Computed values

tetragonal BeSnSb$_{2}$ (space group I$\bar{4}$2d, no. 122); HSE06 with spin-orbit coupling; theoretical band gap E$_{g}$ 0.33 eV
hexagonal Hf$_{2}$Mn$_{3}$Ga (space group P6$_{3}$/mmc, no. 194); DFT (r2SCAN); hafnium 5d occupation number per atom 3.1; mean energy of the filled hafnium 5d states measured from the Fermi level -1.81 eV; manganese 3d occupation number per atom 5.6; mean energy of the filled manganese 3d states measured from the Fermi level -2.50 eV; gallium 4s occupation number per atom 1.2; mean energy of the filled gallium 4s states measured from the Fermi level -7.18 eV
tetragonal Cu2MnGaTe4 (space group I-42m), evaluated at temperature T = 300 K; r2SCAN+rVV10; median free path ℓ of the phonons that carry heat 130 nm; median heat-carrier speed 1.7 km s⁻¹; median lifetime of heat-carrying phonons 71 ps
orthorhombic Pr$_{3}$RuO$_{7}$ (space group Amm2, no. 38); DFT (r2SCAN); mean atoms-in-molecules (AIM) charge on Pr 2.22 e; mean atoms-in-molecules (AIM) charge on Ru 2.11 e; mean atoms-in-molecules (AIM) charge on O -1.25 e
(11$\bar{2}$0) rhombohedral Hf$_{2}$GaC surface (space group R$\bar{3}$m, no. 166), 6.5 Å film; r2SCAN+SOC; theoretical band gap E$_{g}$ 0.00 eV
Cs3U2O6(PO4) (space group C2/c), (100) surface, ending in O over Cs, from the bulk band edges; hybrid DFT (HSE06); surface IP 6.22 eV
monoclinic YGaN$_{2}$ (space group C2/m, no. 12); DFT-PBEsol; V/N 12.2 A^3/atom
triclinic PtH$_{2}$Br$_{4}$ (space group P$\bar{1}$, no. 2); hybrid DFT (HSE06); theoretical direct gap E$_{g}$^dir 2.91 eV; theoretical band gap with SOC 2.64 eV; theoretical SOC-corrected minimum direct gap 2.81 eV
CaCuZnGe2 (space group I-4m2); DFT (r2SCAN); stiffness matrix element C$_{11}$ 150 GPa; stiffness matrix element C$_{12}$ 32.8 GPa; stiffness matrix element C$_{13}$ 44.1 GPa; stiffness matrix element C$_{33}$ 160 GPa; stiffness matrix element C$_{44}$ 48.8 GPa; stiffness matrix element C$_{66}$ 30.1 GPa
C20H26O16Zn2 (space group P-1), electrons; r2SCAN with spin–orbit coupling; maximum S²σ/τ at 300 K 4.9 ×10¹⁰ W/(m K² s); maximum S²σ/τ at 600 K 4.9 ×10¹⁰ W/(m K² s); maximum S²σ/τ at 900 K 4.0 ×10¹⁰ W/(m K² s)
Hf2Pd3Au3 (space group R32); DFT (r2SCAN); DOS(E$_{F}$) (with SOC) 0.41 per eV per atom
cubic BiTiBaNaO6 (space group F-43m), ε_biax = -0.5% in the (001) plane; DFT (r2SCAN) (remark: doubtful); effective mass of electrons 0.35 m_0
triclinic BaAl$_{2}$GeS$_{6}$ (space group P1, no. 1), electrons as charge carriers; HSE06 with spin–orbit coupling; thermopower S with 1e+18 carriers/cm³ at 600 K -709 uV/K; thermopower S with 1e+19 carriers/cm³ at 600 K -511 uV/K; thermopower S with 1e+20 carriers/cm³ at 600 K -315 uV/K; thermopower S with 1e+21 carriers/cm³ at 600 K -128 uV/K
Ge2TeS (space group P21/m); HSE06 with spin–orbit coupling; intrinsic σ/τ along the most conductive axis at 600 K 0.0049 ×10¹⁸ per Ω m s; intrinsic σ/τ along the most conductive axis at 900 K 0.18 ×10¹⁸ per Ω m s; σ$_{2}$/τ (undoped, 600 K) 0.0015 ×10¹⁸ per Ω m s; σ$_{2}$/τ (undoped, 900 K) 0.048 ×10¹⁸ per Ω m s; relaxation-time-normalized conductivity at 600 K (undoped, third-highest principal value) 0.00068 ×10¹⁸ per Ω m s; relaxation-time-normalized conductivity at 900 K (undoped, third-highest principal value) 0.025 ×10¹⁸ per Ω m s
PbCe2Br8 (lead cerium bromide) (space group #12); r2SCAN+rVV10; electric field gradient V$_{zz}$ at Pb 17.0 ×10²¹ V/m²; EFG asymmetry parameter η at the Pb site 0.01
cubic Rb$_{2}$S(110)/tetragonal CuGaS$_{2}$(110) stack; r2SCAN+rVV10; separation work 0.882 J/m2; closest atomic contact across the interface 2.23 Å; interfacial dipole energy -2.77 eV
Th2Mn12P7 (space group P-6); DFT (r2SCAN) (remark: metallic, and in good metals electrons carry most of the heat); K/G 1.24; longitudinal speed of sound 5.22 km s⁻¹; shear wave velocity 3.25 km s⁻¹; mean acoustic wave velocity 3.59 km s⁻¹; Debye temperature θ$_{D}$ 437 K; minimum lattice thermal conductivity 1.1 W/(m K)
tetragonal Zr$_{2}$WSi$_{2}$ (space group P4/mbm, no. 127); DFT (r2SCAN); bulk modulus B 181 GPa
monoclinic Ge$_{5}$F$_{12}$ (space group P2$_{1}$/c, no. 14); r2SCAN+rVV10; stiffness matrix element C$_{44}$ 13.1 GPa; stiffness matrix element C$_{55}$ 19.3 GPa; stiffness matrix element C$_{66}$ 20.1 GPa; stiffness matrix element C$_{15}$ 10.8 GPa; stiffness matrix element C$_{25}$ 1.4 GPa; stiffness matrix element C$_{35}$ -7.2 GPa
cubic Co$_{3}$Ni (space group Pm$\bar{3}$m, no. 221), at 3 GPa; MEAM (force field); V/N 10.8 A^3/atom
monoclinic V$_{2}$WO$_{8}$ (space group Cm, no. 8); hybrid DFT (HSE06); theoretical band gap E$_{g}$ 2.68 eV
triclinic hilgardite (Ca$_{2}$B$_{5}$O$_{9}$Cl·H$_{2}$O) (space group P1, no. 1); DFT (r2SCAN); V/N 10.3 A^3/atom; vs experiment: volume 10.24 Å³/atom (297 K, diffraction)
KLiSO4 (space group P31c), electrons; HSE06 with spin–orbit coupling; thermopower S with 1e+18 carriers/cm³ at 900 K -570 uV/K; thermopower S with 1e+19 carriers/cm³ at 900 K -373 uV/K; thermopower S with 1e+20 carriers/cm³ at 900 K -186 uV/K
YbRe3O12 (space group P63/m); DFT (r2SCAN); mean Bader basin volume V$_{Bader}$ of Yb 11.6 Å³; mean Bader basin volume V$_{Bader}$ of Re 11.8 Å³; mean Bader basin volume V$_{Bader}$ of O 16.6 Å³